DFT results

We ran r2SCAN on CrB-type IrTh and found that its E_above_hull is 0.0 meV/atom, its cohesive energy is 7.62 eV atom⁻¹, its Fermi-level density of states is 0.59 per eV per atom, its γ_band is 2.76 mJ/(mol K²), its density ρ is 15.02 g/cm³ and its heat of formation with spin-orbit effects included is -1.083 eV atom⁻¹. In experiments on IrTh (Cmcm), the Sommerfeld coefficient is 4.8 mJ/(mol K²) (from the heat capacity).

When SbSn3Y2 [I41/amd, no. 141] is calculated with r2SCAN, the E_above_hull is 72 meV/atom, the cohesive energy is 4.14 eV atom⁻¹, the Fermi-level density of states is 0.35 per eV per atom, the γ_band is 4.92 mJ/(mol K²), the density ρ is 6.80 g/cm³ and the heat of formation with spin-orbit effects included is -0.716 eV atom⁻¹.

When CaSnGe [P3m1] is calculated with r2SCAN, the E_above_hull is 41 meV/atom, the cohesive energy is 3.59 eV atom⁻¹, the Fermi-level density of states is 0.08 per eV per atom, the γ_band is 0.54 mJ/(mol K²), the density ρ is 4.78 g/cm³ and the heat of formation with spin-orbit effects included is -0.514 eV atom⁻¹.

We ran r2SCAN+rVV10, quasi-harmonic to first order, at constant pressure, with the electrons' part, if any on MgS [F-43m, no. 216] and found that its heat capacity at constant pressure at 300 K (r2SCAN) is 43.8 J/(mol K). Experimentally, MgS (Fm-3m) has a heat capacity of 45.6 J/(mol K) (298 K).

We ran r2SCAN on MgSnZr2 [I4/mmm, no. 139] and found that its E_above_hull is 66 meV/atom, its cohesive energy is 4.45 eV atom⁻¹, its Fermi-level density of states is 0.53 per eV per atom, its γ_band is 4.96 mJ/(mol K²), its density ρ is 6.23 g/cm³ and its heat of formation with spin-orbit effects included is -0.361 eV atom⁻¹.

We ran r2SCAN on Ag5In3Mg2 [C2/m, no. 12] and found that its E_above_hull is 70 meV/atom, its cohesive energy is 2.57 eV atom⁻¹, its Fermi-level density of states is 0.28 per eV per atom, its γ_band is 6.6 mJ/(mol K²) and its density ρ is 7.62 g/cm³.

We ran r2SCAN on P5Pd5Sr4 [Cmcm, no. 63] and found that its E_above_hull is 0.0 meV/atom, its cohesive energy is 4.25 eV atom⁻¹, its Fermi-level density of states is 0.35 per eV per atom, its γ_band is 11.3 mJ/(mol K²) and its density ρ is 6.07 g/cm³.

We ran r2SCAN+rVV10 on amorphous Al40.7Ba5O31N23.4 (remark: a learned potential made the glass) and found that its phonon entropy S_ph (T = 300 K) is 1.72 k_B per atom and its zero-point energy (ZPE) is 87.7 meV/atom.

We ran r2SCAN on Co2Ge3 [C2/c, no. 15] and found that its E_above_hull is 99 meV/atom, its cohesive energy is 4.20 eV atom⁻¹, its Fermi-level density of states is 0.32 per eV per atom, its γ_band is 3.75 mJ/(mol K²) and its density ρ is 7.61 g/cm³.

When Ta3V [P2/m, no. 10] is calculated with PBEsol+DMFT, the coefficient of the T-linear term in the electronic heat capacity is 17.792 mJ/(mol K²).

When Ge2Ni2PdW [P4mm, no. 99] is calculated with PBEsol+DMFT, the coefficient of the T-linear term in the electronic heat capacity is 10.494 mJ/(mol K²).

When Cu2Pd4Pt3 [C2/m, no. 12] is calculated with r2SCAN, the E_above_hull is 58 meV/atom, the cohesive energy is 4.62 eV atom⁻¹, the Fermi-level density of states is 1.31 per eV per atom, the γ_band is 27.90 mJ/(mol K²), the density ρ is 14.56 g/cm³ and the heat of formation with spin-orbit effects included is -0.045 eV atom⁻¹.

When LaPd6Sn4 [P-6m2] is calculated with r2SCAN, the E_above_hull is 15 meV/atom, the cohesive energy is 4.44 eV atom⁻¹, the Fermi-level density of states is 0.52 per eV per atom, the γ_band is 13.4 mJ/(mol K²), the density ρ is 9.68 g/cm³ and the heat of formation with spin-orbit effects included is -0.660 eV atom⁻¹.

We ran PBEsol on CuSe2Tl [P-4m2, no. 115] and found that its lowest Γ-point phonon frequency excluding acoustic modes (imaginary reported as negative) is 42.53 1/cm, its average linear CTE at 300 K is 7.096 ×10⁻⁶ K⁻¹, its Grüneisen γ(300 K) is 0.750, its heat capacity at constant pressure (300 K) is 96.76 J/(mol K) and its S at 298.15 K is 171.52 J/(mol K). In experiments on CuSe2Tl (I-42d), the standard entropy is 176.1 J/(mol K) (298 K, EMF with Cu4RbCl3I2 solid electrolyte).

When BaY(BO3)2 [C2/c] is calculated with r2SCAN, the E_above_hull is 103 meV/atom, the cohesive energy is 6.50 eV atom⁻¹, the Fermi-level density of states is 0.25 per eV per atom, the γ_band is 5.8 mJ/(mol K²) and the density ρ is 4.27 g/cm³.

We ran r2SCAN on CaOSZn [Pnma, no. 62] and found that its heat capacity at constant volume (50 K) is 16.8 J/(mol K), its heat capacity at constant volume (100 K) is 44.8 J/(mol K), its heat capacity at constant volume (200 K) is 74.8 J/(mol K), its heat capacity at constant volume (298 K) is 86.4 J/(mol K), its heat capacity at constant volume (600 K) is 96.0 J/(mol K) and its heat capacity at constant volume (1000 K) is 98.4 J/(mol K).

When Zr4Ni2In5 [P2/m] is calculated with r2SCAN, the E_above_hull is 13 meV/atom, the cohesive energy is 4.46 eV atom⁻¹, the Fermi-level density of states is 0.45 per eV per atom, the γ_band is 11.6 mJ/(mol K²) and the density ρ is 7.85 g/cm³.

We ran r2SCAN on half-Heusler RhSbTi [F-43m, no. 216] and found that its average linear CTE at 300 K is 7.148 ×10⁻⁶ K⁻¹, its Grüneisen γ(300 K) is 1.643, its heat capacity at constant pressure (300 K) is 70.35 J/(mol K) and its S at 298.15 K is 90.66 J/(mol K).

When As2Ba2MnO2Zn2 [I4/mmm, no. 139] is calculated with r2SCAN, the E_above_hull is 6 meV/atom, the cohesive energy is 3.96 eV atom⁻¹, the Fermi-level density of states is 0.05 per eV per atom, the γ_band is 1.08 mJ/(mol K²) and the density ρ is 6.13 g/cm³.

When amorphous GeTeSe (atomic ratio Ge:Te:Se = 8:20:72) is calculated with r2SCAN+rVV10 (remark: a learned potential made the glass), the phonon entropy S_ph (T = 300 K) is 5.41 k_B per atom and the zero-point energy (ZPE) is 23.3 meV/atom.

When Cu5Ge3Sr2 [Ibam, no. 72] is calculated with r2SCAN, the E_above_hull is 89 meV/atom, the cohesive energy is 3.75 eV atom⁻¹, the Fermi-level density of states is 0.36 per eV per atom, the γ_band is 8.6 mJ/(mol K²) and the density ρ is 6.52 g/cm³.

When HfNiP [Pnma, no. 62] is calculated with PBEsol+DMFT, the coefficient of the T-linear term in the electronic heat capacity is 3.246 mJ/(mol K²).

We ran r2SCAN on FLa3O8Si2 [C2/c, no. 15] and found that its heat capacity at constant volume (50 K) is 49 J/(mol K), its heat capacity at constant volume (100 K) is 122 J/(mol K), its heat capacity at constant volume (200 K) is 209 J/(mol K), its heat capacity at constant volume (298 K) is 256 J/(mol K), its heat capacity at constant volume (600 K) is 316 J/(mol K) and its heat capacity at constant volume (1000 K) is 336 J/(mol K).

We ran r2SCAN+rVV10 on Bi4Cu2LaO12Sr3 [P1, no. 1] and found that its E_above_hull is 61 meV/atom, its cohesive energy is 4.83 eV atom⁻¹, its Fermi-level density of states is 0.10 per eV per atom, its γ_band is 5.3 mJ/(mol K²), its density ρ is 7.51 g/cm³ and its heat of formation with spin-orbit effects included is -1.925 eV atom⁻¹.